Calculations on hexagonal Fe2P with revTPSS yield a Fe spin magnetic moment m_s of 2.19 Bohr magnetons. As measured, it has an ordered moment of 2.2 μB (for Fe, the largest, at the site with five P neighbours, by neutron diffraction). Calculations on yttrium iron garnet (Y3Fe5O12) with hybrid DFT (HSE06) yield a Fe spin magnetic moment m_s of 4.02 Bohr magnetons. Measurements on Y3Fe5O12 (Ia-3d) find an ordered moment of 3.75 μB (garnet, for Fe, octahedral (a) site, polarized neutron diffraction).